Calculated properties

Cs3PaSe3 (C2/m) | r2SCAN+rVV10 | volume 42.1 Å³/atom
tetragonal Rh (I4/mmm) | LDA | volume 13.6 Å³/atom; vs experiment: Rh (Fm-3m): volume 13.75 Å³/atom (diffraction)
Nb2Mo2AgCu3 (P4mm) | SG4 | volume 14.9 Å³/atom
tetragonal Fe4ZrHf3 (I4/mmm), I4/mmm site ordering, fraction of unlike pairs = 50% | r2SCAN | volume 15.3 Å³/atom
CsAuAlF6 (C2) | HSE06 | volume 19.3 Å³/atom
rhombohedral IrNi2Sr (R-3m) | r2SCAN | volume 19.4 Å³/atom
rhombohedral Zr5Sc3N8 (R-3m) | r2SCAN | volume 11.8 Å³/atom
monoclinic SnSe2 (P21/c) | r2SCAN+rVV10 | volume 33.3 Å³/atom; vs experiment: SnSe2 (P-3m1): volume 25.74 Å³/atom (diffraction)
rhombohedral Hg2Cd2KSb3 (R-3m) | PBEsol | volume 30.6 Å³/atom
Y3Ni4Ge4 (Immm) | MACE-MPA-0 (machine-learned potential) | volume 17.1 Å³/atom
α-KrF2 (I4/mmm), external pressure of 4 GPa | rVV10 | volume 15.7 Å³/atom
orthorhombic AlLiRb2P2 (Ibam) | r2SCAN+rVV10 | volume 24.4 Å³/atom